Simulation summary

r2SCAN+U gives Rb2Ce2Fe4O9 (Cmmm) (remark: One structure of this formula that might lie lower, Rb2Ce2Fe4O9 (from the Materials Project, a second form in space group Cmmm, with 17 atoms in its primitive cell), went uncalculated, so the energy above the hull may be too low) an E_hull of 58 meV per atom.

r2SCAN+rVV10 gives LaBiSe3 (Cmcm) an E_hull of 28 meV per atom, a cohesive energy (E_coh) of 4.35 eV atom⁻¹, a density of 6.85 g/cm³ and a ΔEf with SOC of -1.310 eV atom⁻¹.

DFT (r2SCAN) gives SrInF5 (C2/c) an E_hull of 0.0 meV per atom, a cohesive energy (E_coh) of 4.68 eV atom⁻¹ and a density of 5.54 g/cm³.

r2SCAN+rVV10 predicts that Cs2CuBr4 (Pnma) has an E_hull of 11 meV per atom, a cohesive energy (E_coh) of 3.03 eV atom⁻¹ and a density of 4.27 g/cm³.

r2SCAN+U+rVV10 gives Rb3Tl3CoBr8 (R-3m) an E_hull of 73 meV per atom, a density of 4.51 g/cm³ and a ΔEf with SOC of -1.222 eV atom⁻¹.

DFT (r2SCAN) predicts that K2C2 (I41/acd) has an E_hull of 164 meV per atom, a cohesive energy (E_coh) of 4.10 eV atom⁻¹ and a density of 1.61 g/cm³. In the lab, it shows a density of 1.62 g/cm³ (X-ray).

DFT (r2SCAN) predicts that Ca2ZnP2 (P63/mmc) has an E_hull of 70 meV per atom, a cohesive energy (E_coh) of 3.57 eV atom⁻¹ and a density of 3.11 g/cm³.

r2SCAN+U gives Ba4CaU3O12 (C2/m) an E_hull of 0.0 meV per atom and a density of 7.35 g/cm³.

r2SCAN+U gives K2CuCr2O8·2H2O (P-1) an E_hull of 0.0 meV per atom and a density of 2.95 g/cm³.

r2SCAN+U+rVV10 predicts that CeFeCl6 (C2/m) has an E_hull of 75 meV per atom and a density of 3.28 g/cm³.

DFT (r2SCAN) gives PbFCl-type BaClF an E_hull of 0.0 meV per atom, a cohesive energy (E_coh) of 5.04 eV atom⁻¹ and a density of 4.53 g/cm³. Experiment gives BaClF (P4/nmm) a density of 4.51 g/cm³ (tetragonal, 291 K).

DFT (r2SCAN) predicts that NaPb2NpO6 (P21/c) has an E_hull of 63 meV per atom, a cohesive energy (E_coh) of 4.85 eV atom⁻¹, a density of 8.17 g/cm³ and a ΔEf with SOC of -2.010 eV atom⁻¹.

r2SCAN+U predicts that NaSr3CoO6 (R-3c) has an E_hull of 13 meV per atom and a density of 4.97 g/cm³.

r2SCAN+U gives Ba3Fe2ZrO8 (P-3m1) an E_hull of 62 meV per atom and a density of 5.50 g/cm³.

DFT (r2SCAN) predicts that Gd3ReO7 (Cmcm) has an E_hull of 30 meV per atom, a cohesive energy (E_coh) of 6.71 eV atom⁻¹, a density of 8.79 g/cm³ and a ΔEf with SOC of -3.113 eV atom⁻¹.

r2SCAN+rVV10 gives PtI2Cl2 (Cmmm) an E_hull of 0.0 meV per atom, a cohesive energy (E_coh) of 2.78 eV atom⁻¹, a density of 6.21 g/cm³ and a ΔEf with SOC of -0.449 eV atom⁻¹.

r2SCAN+rVV10 predicts that C3H6BrLiN2 (P21/c) has an E_hull of 216 meV per atom, a cohesive energy (E_coh) of 4.13 eV atom⁻¹ and a density of 1.72 g/cm³.

DFT (r2SCAN) predicts that Cd3GeO5 (P4/nmm) has an E_hull of 22 meV per atom, a cohesive energy (E_coh) of 3.84 eV atom⁻¹ and a density of 6.63 g/cm³.

r2SCAN+U predicts that Sr2CoNpO6 (P21/c) has an E_hull of 0.0 meV per atom and a density of 6.92 g/cm³.

r2SCAN+rVV10 gives In2HfI4Cl2 (C2/m) an E_hull of 28 meV per atom, a cohesive energy (E_coh) of 3.37 eV atom⁻¹, a density of 5.24 g/cm³ and a ΔEf with SOC of -1.089 eV atom⁻¹.

r2SCAN+rVV10 gives PtGa2I4Cl4 (C2/m) an E_hull of 22 meV per atom, a cohesive energy (E_coh) of 2.94 eV atom⁻¹, a density of 4.54 g/cm³ and a ΔEf with SOC of -0.807 eV atom⁻¹.

r2SCAN+rVV10 gives Ba3In2P4 (Pnnm) an E_hull of 11 meV per atom, a cohesive energy (E_coh) of 3.92 eV atom⁻¹ and a density of 4.68 g/cm³.

DFT (r2SCAN) predicts that PmSmHo2N4 (P2/m) (remark: 4f levels left out) has an E_hull of 19 meV per atom and a density of 9.24 g/cm³.

r2SCAN+rVV10 predicts that C4H12O10Sr (P-1) has an E_hull of 74 meV per atom, a cohesive energy (E_coh) of 4.49 eV atom⁻¹ and a density of 2.10 g/cm³.

DFT (r2SCAN) predicts that GdY7O12 (I212121) has an E_hull of 1 meV per atom, a cohesive energy (E_coh) of 7.20 eV atom⁻¹ and a density of 5.37 g/cm³.

r2SCAN+U gives Fe3VSb2(PO4)6 (P1) an E_hull of 41 meV per atom, a density of 3.62 g/cm³ and a ΔEf with SOC of -2.192 eV atom⁻¹.

DFT (r2SCAN) predicts that YTaPt2Sn2 (Pmn21) has an E_hull of 0.0 meV per atom, a cohesive energy (E_coh) of 5.91 eV atom⁻¹, a density of 11.33 g/cm³ and a ΔEf with SOC of -0.913 eV atom⁻¹.

r2SCAN+rVV10 gives C34H22S4 (C2/m) an E_hull of 201 meV per atom, a cohesive energy (E_coh) of 5.35 eV atom⁻¹ and a density of 1.43 g/cm³.

DFT (r2SCAN) gives K2OsO3 (P63/m) an E_hull of 43 meV per atom, a cohesive energy (E_coh) of 4.50 eV atom⁻¹, a density of 4.10 g/cm³ and a ΔEf with SOC of -1.432 eV atom⁻¹.

r2SCAN+U gives Sr2PrCu2GaO7 (Ima2) (remark: 4f levels left out) an E_hull of 0.0 meV per atom, a density of 5.94 g/cm³ and a μ_net without 4f moments of 0.00 μB per formula unit.

DFT (r2SCAN) predicts that Ra2LuPuO6 (Fm-3m) has an E_hull of 0.0 meV per atom, a cohesive energy (E_coh) of 6.06 eV atom⁻¹, a density of 9.76 g/cm³ and a ΔEf with SOC of -3.351 eV atom⁻¹.

r2SCAN+rVV10 predicts that FrCeTe2 (R-3m) (remark: Two compounds that might be among its lowest competing phases, Fr3Ce11Te18 (structure by analogy, space group C2/m, with 32 atoms in its primitive cell) and FrCe3Te5 (structure by analogy, space group Pnma, with 36 atoms in its primitive cell), went uncalculated, so the energy above the hull may be too low) has an E_hull of 0.0 meV per atom.